Calculated properties

crystal; space group; method; mean atomic volume [Å3/atom]; experiment
orthorhombic ZrRhPdCu; Pmmm; LDA; 14.4; -
orthorhombic magnesium silicon arsenide; Pna2_1; rMS-RPBEl; 24.1; -
Ho4O4S3; Amm2; r2SCAN+rVV10; 16.4; -
In5S5Br; Pmn21; r2SCAN; 24.9; volume = 23.90 Å³/atom (diffraction)
cubic Rb2LiSb; F-43m; vdW-DF-cx; 33.3; -
WCu; P63/mmc; r2SCAN+SOC; 15.0; -
CaCu9Sn2; P4/mbm; r2SCAN; 14.6; -
Sr2CaScSe4; P2/m; r2SCAN+rVV10; 26.1; -